Computed values

crystal  symmetry  system  experiment  method  result
Cs$_3$MnF$_7$  P4/mbm, #127  -  -  DFT-HSE06  largest absolute integrated magnetization in any Mn atomic sphere 2.54 μ_B
Ba2Pt4Bi3Sb  P-4m2  -  -  DFT-HSE06  calculated bandgap 0.00 eV
LiWO$_3$  C2/m, #12  -  -  DFT-HSE06  calculated direct gap E$_g$^dir 2.32 eV; calculated band gap including spin-orbit coupling 2.22 eV
stannite CuZn2GaSe4  I-42m  (110) surface  -  DFT-r2SCAN  surface energy σ 0.43 J/m^2
RbZnInAs2  C2/m  -  -  r²SCAN+rVV10  effective mass of holes in the b direction 0.20 m0; hole effective mass along a 2.7 m0; hole effective mass perpendicular to the ab plane 13 m0
Ti$_4$SiN$_2$  Cmcm, #63  -  -  PBEsol+DMFT at 600 K with a fixed double counting, paramagnetic  energy gap from paramagnetic DMFT 0.0 eV; ratio of the DMFT effective mass to the band mass 1.18; electronic specific heat coefficient γ per formula unit from dynamical mean-field theory 10.7 mJ/(mol K²); largest instantaneous local magnetic moment along one axis from DMFT 1.55 μ_B; max. long-lived local moment m$_z$ (DMFT, PM phase) 0.11 μ_B
WMnCo  Imma  -  -  DFT-r2SCAN  K$_0$ 244 GPa
B-V$_2$O$_5$  -  -  V2O5 (Pmmn): linear thermal expansion coefficient 17.2 10⁻⁶/K (303 to 902 K, X-ray powder diffraction)  DFT-r2SCAN  orientation-averaged linear CTE (100 K) 3.6 ppm/K; orientation-averaged linear CTE (200 K) 6.9 ppm/K; orientation-averaged linear CTE (300 K) 8.3 ppm/K; orientation-averaged linear CTE (400 K) 8.9 ppm/K; orientation-averaged linear CTE (500 K) 9.3 ppm/K; orientation-averaged linear CTE (700 K) 9.7 ppm/K